DFT results

PBEsol+DMFT run on Co2Al3(10-11) slab (space group R-3m, no. 166), 7.1-Å-thick slab finished: electronic heat capacity coefficient γ = 29.985 mJ/(mol K²)
r2SCAN with the coupling to phonons run on rock-salt ScS (space group Fm-3m) finished: Sommerfeld coefficient γ in r2SCAN = 4.51 mJ/(mol K²); vs expt.: Sommerfeld coefficient 5.16 mJ/(mol K²) (below 9 K, from the specific heat, on a polycrystal)
DFT (r2SCAN) run on BaAg2Zn2 (space group P-1) finished: energy above hull = 71 meV/atom, cohesive energy = 2.32 eV/atom, states at Fermi level = 0.49 per eV per atom, unenhanced Sommerfeld coefficient = 5.75 mJ/(mol K²), density = 6.66 g/cm³
DFT (r2SCAN) run on Mg2VAu8 (space group C2/m) finished: energy above hull = 48 meV/atom, cohesive energy = 3.52 eV/atom, states at Fermi level = 0.35 per eV per atom, unenhanced Sommerfeld coefficient = 9.2 mJ/(mol K²), density = 14.71 g/cm³, formation energy with spin-orbit coupling = -0.306 eV/atom
r2SCAN+rVV10 run on La3GeN (space group P4/mbm, no. 127) finished: energy above hull = 25 meV/atom, cohesive energy = 5.39 eV/atom, states at Fermi level = 0.60 per eV per atom, unenhanced Sommerfeld coefficient = 7.00 mJ/(mol K²), density = 6.66 g/cm³
r2SCAN+rVV10 run on TlBa3I2 (space group Immm) finished: energy above hull = 7 meV/atom, cohesive energy = 3.26 eV/atom, states at Fermi level = 0.55 per eV per atom, unenhanced Sommerfeld coefficient = 7.74 mJ/(mol K²), density = 5.45 g/cm³, formation energy with spin-orbit coupling = -1.294 eV/atom
DFT (r2SCAN) run on Y2NiAs2 (space group P6_3/mmc, no. 194) finished: energy above hull = 36 meV/atom, cohesive energy = 5.14 eV/atom, states at Fermi level = 0.24 per eV per atom, unenhanced Sommerfeld coefficient = 2.80 mJ/(mol K²), density = 6.22 g/cm³
DFT (r2SCAN) run on Ti6NiCu (space group I4/mmm) finished: energy above hull = 45 meV/atom, cohesive energy = 4.69 eV/atom, states at Fermi level = 0.78 per eV per atom, unenhanced Sommerfeld coefficient = 14.64 mJ/(mol K²), density = 5.50 g/cm³
PBEsol+DMFT run on TiNiCo2 (space group P4/mmm, no. 123), lattice fixed to that of TiRhCo2 finished: electronic heat capacity coefficient γ = 25.404 mJ/(mol K²)
DFT (r2SCAN) run on PuS (plutonium monosulphide) (space group R-3m, no. 166) finished: energy above hull = 0.0 meV/atom, cohesive energy = 5.28 eV/atom, states at Fermi level = 0.45 per eV per atom, unenhanced Sommerfeld coefficient = 2.12 mJ/(mol K²), density = 10.34 g/cm³, formation energy with spin-orbit coupling = -2.145 eV/atom; vs expt.: PuS (Fm-3m): formation enthalpy -105 kcal/mol, or -2.2766 eV/atom (298 K); PuS (face-centered cubic, Fm-3m): density 10.6 g/cm³
DFT (r2SCAN) run on Cu6GaAl (space group Pmm2, no. 25) finished: energy above hull = 3 meV/atom, cohesive energy = 3.87 eV/atom, states at Fermi level = 0.31 per eV per atom, unenhanced Sommerfeld coefficient = 5.84 mJ/(mol K²), density = 8.21 g/cm³
r2SCAN+rVV10 run on aluminum tantalum zirconium silicon oxide glass (Ta/(Al+Ta+Zr+Si) = 0.37, Zr/(Al+Ta+Zr+Si) = 0.18, Si/(Al+Ta+Zr+Si) = 0.05) (remark: a learned potential made the glass) finished: vibrational entropy at 300 K = 2.07 k_B per atom, zero-point energy = 79.6 meV/atom
DFT (r2SCAN) run on LaNi2GeP (space group P4/nmm, no. 129) finished: energy above hull = 0.0 meV/atom, cohesive energy = 5.02 eV/atom, states at Fermi level = 0.48 per eV per atom, unenhanced Sommerfeld coefficient = 5.65 mJ/(mol K²), density = 7.46 g/cm³
DFT (r2SCAN) run on MgCrAu14 (space group P4/mmm) finished: energy above hull = 11 meV/atom, cohesive energy = 3.44 eV/atom, states at Fermi level = 0.30 per eV per atom, unenhanced Sommerfeld coefficient = 11.4 mJ/(mol K²), density = 16.95 g/cm³, formation energy with spin-orbit coupling = -0.123 eV/atom
DFT (r2SCAN) run on Sc3MoB7 (space group Cmcm, no. 63) finished: energy above hull = 70 meV/atom, cohesive energy = 6.33 eV/atom, states at Fermi level = 0.14 per eV per atom, unenhanced Sommerfeld coefficient = 3.6 mJ/(mol K²), density = 4.45 g/cm³
PBEsol+DMFT run on InNiBi (space group F-43m, no. 216) finished: electronic heat capacity coefficient γ = 3.486 mJ/(mol K²)